First-principles data

Q: What does HSE12s give for Al2ZnW (space group Fmmm)?
A: The volume is 15 Å³ per atom.

Task: estimate the DFT-r2SCAN result for Sn6Mn6Tb (space group P6/mmm).
Answer: volume 20 Å³ per atom
When Sn6Mn6Tb (P6/mmm) is measured, the volume is 18.38 Å³/atom (diffraction).

Q: What does r2SCAN+rVV10 give for ordered Rb1.5K0.5S (space group P-4m2)?
A: The volume is 37 Å³ per atom.

Q: What does DFT-r2SCAN give for AgTe3 (space group R-3m)?
A: The volume is 28 Å³ per atom.
Experiment gives AgTe3 (R3m) a volume of 28.44 Å³/atom (diffraction).